With r²SCAN with spin–orbit coupling, we obtain for HoLiGe in P6̄2m (remark: The undoped crystal's own electrons and holes change the coefficient by 10 μV/K or more up to 10²⁰ per cm³ at 300 K, up to 10²⁰ at 600 K and up to 10²¹ at 900 K, and the second set's often at heavier doping and lower temperature too. Those values, of which some even have their sign reversed, hang on the overlap, and on giving electrons and holes the same relaxation time. r2SCAN can close a real gap. In the DFT code and without spin-orbit coupling, HSE06 gives these bands no gap) an intrinsic Seebeck coefficient along the a axis at 300 K of 8 uV/K, an intrinsic Seebeck coefficient along the a axis at 600 K of 27 uV/K, an intrinsic Seebeck coefficient along the a axis at 900 K of 42 uV/K, a Seebeck coefficient Sc of the undoped material at 300 K of -59 uV/K, a Seebeck coefficient Sc of the undoped material at 600 K of -59 uV/K and a Seebeck coefficient Sc of the undoped material at 900 K of -54 uV/K.
Calculations on AlB₃P₂Sb₂ in Cmm2 (at 3 GPa) with DFT-HSE06 yield a min. optical phonon freq. at Γ (imag. as negative) of 109.0 cm⁻¹.
With r²SCAN+rVV10 with HSE06 band edges, we obtain for an AlP (110)/GeSb₂Te₄ (0001) junction a valence band step from the substrate to the film of -0.797 eV and a conduction band step from the substrate to the film of 1.24 eV.
With r²SCAN+rVV10, we obtain for Sb₃₇S₆₃ glass a gravimetric density of 4.001 g cm⁻³ and an avg. bond length of 2.491 Å.
With DFT-HSE06, we obtain for TiRb₂O₃ in Cmce an ε_inf of 2.75, a refr. index of 1.66, a linear birefringence of 0.021, an optical reflectivity at photon energies below Eg of 0.061 and an electronic polarizability of 10.5 Å³ per formula unit.
With HSE06 with spin–orbit coupling, we obtain for the junction between Si₀.₃₇₅Ge₀.₆₂₅ and Ge₀.₉₀₆₂₅Sn₀.₀₉₃₇₅ on Ge(001) a conduction band step from the first layer to the second layer of 0.160 eV, a valence band step from the second layer to the first layer of -0.420 eV, a calculated band gap Eg of the first layer of 0.719 eV and a calculated band gap Eg of the second layer of 0.459 eV.
With PET-MAD-S 1.6 (machine-learned potential), we obtain for Ag2CuAlTe4 in I-4 a compression modulus of 48 GPa.
Calculations on PtSn₂Mo₂S₁₀ in P3̄m1 with rev-vdW-DF2 yield a total magnetic moment per atom of 0.00 μB per atom.
Calculations on Pt₂TiHf in Amm2 with DFT-r2SCAN yield a titanium electric field gradient (Vzz) of -0.97 ×10²¹ V/m² and a (Vxx − Vyy)/Vzz at the Ti site of 0.95.
With SCAN+rVV10, we obtain for RuLi₂Na₃O₄ in C2 (remark: doubtful: it includes the strain energy of another functional's geometry) a ΔHf of -1.60 eV atom⁻¹.
With r²SCAN with spin–orbit coupling, we obtain for Ge-III (remark: The undoped crystal's own electrons and holes change the coefficient by 10 μV/K or more up to 10¹⁸ per cm³ at 600 K and up to 10¹⁹ at 900 K, and the second set's often at heavier doping and lower temperature too. Those values hang on the gap, and on giving electrons and holes the same relaxation time. r2SCAN usually makes a gap too narrow. HSE06 gives these bands a gap of 0.93 eV) an intrinsic Seebeck coefficient along the a axis at 600 K of -226 uV/K, an intrinsic Seebeck coefficient along the a axis at 900 K of -186 uV/K, a Seebeck coefficient Sc of the undoped material at 600 K of -357 uV/K and a Seebeck coefficient Sc of the undoped material at 900 K of -216 uV/K.
With DFT-r2SCAN, we obtain for Nb₂TaTiC₄ in P2/m an abs(CQ) for Ta of 194 MHz and a highest pure quadrupole resonance frequency of tantalum of 38.7 MHz.
Calculations on UKS₂ in R3̄m with r²SCAN+rVV10 yield an abs(m_spin) on U (SOC) of 2.37 μB and a net spin moment μS from a spin-orbit calculation of 2.89 μB per formula unit.
With HSE06+D3, we obtain for Li₂B₄O₇ in I4₁cd an orientation-averaged shear modulus G of 47.7 GPa, an E (polycrystalline average) of 105 GPa, a Poisson coefficient ν in the isotropic approximation of 0.0980, an elastic tensor component C11 of 140 GPa, an elastic tensor component C12 of -4.6 GPa and an elastic tensor component C13 of 26.0 GPa. Measurements on it find a C11 of 135.3 GPa, a C12 of 4.6 GPa (single crystal, 298 K) and a C13 of 32 GPa (single crystal, 298 K, plate resonance).
With r²SCAN+rVV10, we obtain for GeTeS in P21/c a mean atomic volume of 29.5 A^3/atom.
Calculations on Be₅K₂As₄ in Cmcm with DFT-r2SCAN yield an energy above hull (E_hull) of 42 meV per atom, a cohesive energy (E_coh) of 3.30 eV atom⁻¹ and a volumetric mass density of 3.78 g cm⁻³.
Calculations on a native K interstitial in Sc₂KF₇ in Cmmm (at the allowed chemical potentials that minimize its formation energy) with r²SCAN with HSE06 band edges (remark: further charges may be stable) yield a defect formation energy at mid-gap of -2.29 eV.
With DFT-r2SCAN, we obtain for Np₂CeCa₃N₆ in C2/m an E(VB) − E(VB−1) in the spin channel of the valence-band maximum of 0.03 eV.
With DFT-r2SCAN, we obtain for InPt₂U₂ in P4/mbm a maximum spin moment within an atomic sphere of 2.17 μB and an energy change from the most favourable altermagnetic order to the most favourable competing order of -13 meV per magnetic atom.
Calculations on Al₂InSb₃ in Cc with full matrix elements in PBEsol, on HSE06's bands yield a hole mobility μh (full matrix elements) of 470 cm²/(V s).
Calculations on WV₄Ti in F4̄3m with DFT (LDA) (remark: without LO-TO splitting) yield an ω_max(Γ) of 418 cm⁻¹.
With DFT-r2SCAN, we obtain for IrRu₃Sc₂ in P6₃/mmc a CIELAB lightness of 84, an a* (CIELAB colour) of 0.00, a b* value of 3 and a C* of 3.
With r²SCAN+rVV10, we obtain for the (101) surface of TiSnS3 in Pnma (ending in Sn over S and S) a bulk CBM minus lowest unoccupied surface-state energy of 0.13 eV and an isotropic surface stress f (tensile positive) of 0.1 N/m.
Calculations on a Ba₂NF (0001)/Ca₄As₂O (101) junction with r²SCAN+rVV10 with HSE06 band edges yield a valence band step from the substrate to the film of -0.42 eV and a conduction band step from the substrate to the film of -0.44 eV.